First-principles data

La2AsBi in R-3m, S substituting for Bi, 1 in 7 / mBEEF (remark: doubtful: the average over energy may be far from the value at the Fermi level itself, and can even change the other way) / density of states within about 0.4 eV of the Fermi energy 0.180 states/eV per atom
IrNb in P4/mmm, lithium dopant on an iridium site, 1 of 16 replaced / rMS-RPBEl / density of states within about 0.4 eV of the Fermi energy 0.754 states/eV per atom
Ta2MgSe6 in Imm2 / WC / formation enthalpy -0.63 eV/atom
SnAg6SO8 in I41/amd / MACE-MPA-0 (machine-learned potential) / shear modulus (VRH average) 18.11 GPa / isotropic Young's modulus in the Voigt–Reuss–Hill (VRH) scheme 48.89 GPa / elastic stiffness constant C11 75.82 GPa / elastic stiffness constant C12 47.45 GPa / elastic stiffness constant C13 42.26 GPa / elastic stiffness constant C33 74.25 GPa
β-CoCsO2 / r2SCAN+U / highest spin moment in any atom-centred sphere 2.70 μ_B / average spin splitting in the highest 1 eV of occupied states 0.006 eV / avg. spin splitting (CBM to CBM + 1 eV) 0.002 eV / energy difference E_non-AM − EAM between the most stable non-altermagnetic and altermagnetic orders 0.1 meV per magnetic atom; vs measured: ordered moment = 2.628 μB (for Co, 300 K, neutron powder diffraction)
CdPd12Zr3 in P4/mmm / DFT-r2SCAN / volumetric mass density 10.79 g cm⁻³ / decomposition energy (negative if stable) -4 meV/atom / crystal binding energy relative to isolated atoms 4.94 eV/atom / density of states at the Fermi level 0.22 per eV per atom
UFr2F8 in I4/mmm / r2SCAN+U / energy above the hull (EAH) 0.0 meV/atom / volumetric mass density 4.69 g cm⁻³
AuRbCsP(010) slab in Ama2, d_slab = 15.2 Å / r2SCAN+D4 / surface energy γ 0.53 J m-2
VTe in P4/nmm / r2SCAN+rVV10 / vibrational Helmholtz free energy at 50 K 31 meV/atom / vibrational Helmholtz free energy at 100 K 26 meV/atom / vibrational Helmholtz free energy at 200 K 5 meV/atom / vibrational Helmholtz free energy at 298 K -26 meV/atom / vibrational Helmholtz free energy at 600 K -166 meV/atom / vibrational Helmholtz free energy at 1000 K -410 meV/atom
litidionite (CuNaKSi4O10) / r2SCAN+U / K 3p orbital occupancy per atom 6.0 / occupied K 3p band center relative to the valence band maximum -11.87 eV / Cu 3d orbital occupancy per atom 9.2 / occupied Cu 3d band center relative to the valence band maximum -2.82 eV / Si 3p orbital occupancy per atom 0.9 / occupied Si 3p band center relative to the valence band maximum -5.21 eV
Al2PdRhLa in P4/nmm / DFT-r2SCAN / Pd NQCC (absolute value) 24.0 MHz / highest zero-field quadrupole resonance frequency of the Pd nuclei 7.21 MHz / principal component of the electric field gradient at the rhodium site 8.97 ×10²¹ V/m² / rhodium electric field gradient (EFG) asymmetry parameter 0.00
BaSi7P10 in P1 / HSE06+SOC / intrinsic carrier concentration at 900 K 3e+16 cm⁻³
Ga6CuMg2 in C2/m / DFT-r2SCAN / Cu 3d orbital occupancy per atom 9.7 / DOS-weighted average of E − EF over occupied Cu 3d states -3.82 eV / Ga 4s orbital occupancy per atom 1.2 / DOS-weighted average of E − EF over occupied Ga 4s states -6.27 eV / Ga 4p orbital occupancy per atom 2.4 / DOS-weighted average of E − EF over occupied Ga 4p states -3.99 eV
In3AlSb4 in I-42m, Sb on In's site, site 4d at 0 0.5 0.25, in the growth that favours it most / r2SCAN+rVV10 with HSE06 band edges (remark: further charges may be stable) / formation energy at the VBM for charge state +2 0.57 eV / formation energy at the VBM for charge state +1 0.84 eV / formation energy at the VBM for charge state 0 1.50 eV
Al10Co2La in Cmcm / DFT-r2SCAN / Co NQCC (absolute value) 8.97 MHz / highest zero-field quadrupole resonance frequency of the Co nuclei 1.74 MHz
Zn2Co3Ti2 in R-3m / DFT-r2SCAN / principal component of the electric field gradient at the titanium site 4.39 ×10²¹ V/m² / titanium electric field gradient (EFG) asymmetry parameter 0.00 / Ti NQCC (absolute value) 26.2 MHz / highest zero-field quadrupole resonance frequency of the Ti nuclei 5.62 MHz / principal component of the electric field gradient at the zinc site -3.15 ×10²¹ V/m² / zinc electric field gradient (EFG) asymmetry parameter 0.00